compound; space group; case; functional; remark; highest optical phonon frequency at Γ [cm^-1]; measured
CmCl3; P63/m; +1.2% [11-20]/[1-100] shear strain; DFT-PBEsol; without LO-TO splitting; 261; -
Ge1 Sb1 Zr1; P4/nmm; -; DFT (r2SCAN); without LO-TO splitting; 213; -
Ba1 Pt1 Zn1; P63/mmc; -1% strain applied along the [11-20] axis; PET-OMat-S (machine-learned potential); without LO-TO splitting; 168; -
ordered Ba1.5Ca0.5RhO4; P-3m1; -; MACE-MPA-0 (machine-learned potential); without LO-TO splitting; 658; -
Ca1 La1 Pt2 Zn2; P-3m1; -; hybrid DFT (HSE06); without LO-TO splitting; 197; -
Cd2 Se1 Te2 Zn1; C222; -; Stillinger-Weber (force field); "doubtful: it relaxed to a cell whose proportions differ from the given one's by over 8%; without LO-TO splitting"; 239; -
F7 Ge1 Y1; P21/c; -; DFT (r2SCAN); without LO-TO splitting; 695; -
Se1 Sn1 Te1 Zn1; I-4m2; -; MACE-MPA-0 (machine-learned potential); without LO-TO splitting; 146; -
ordered TlCd0.5Zn0.5F3; P4/mmm; under an applied pressure of 6 GPa; DFT-PBEsol; without LO-TO splitting; 563; -
beta-V2O5; -; -; r²SCAN+rVV10; without LO-TO splitting; 1100; highest zone-centre phonon = 1017 cm⁻¹ (powder, Raman spectroscopy)
Pd1 Pt1 Ti6; Pm-3; (110) in-plane biaxial strain of +0.75%; PET-OMat-S (machine-learned potential); without LO-TO splitting; 315; -
ordered Mg0.6Zn0.4O; I4/mmm; under an applied pressure of 6 GPa; DFT-PBEsol; without LO-TO splitting; 629; -
Ni1 Pt2 Zn1; Cmmm; -; hybrid DFT (HSE06); without LO-TO splitting; 245; -
Nb3Mo5; Imm2; -; PET-OMAD-S (machine-learned potential); without LO-TO splitting; 255; -
NaGaSe2O8; C2/m; -; MACE-MPA-0 (machine-learned potential); without LO-TO splitting; 917; -
ordered CsLiTe0.75Se0.25; I4mm; -; DFT-PBEsol; without LO-TO splitting; 324; -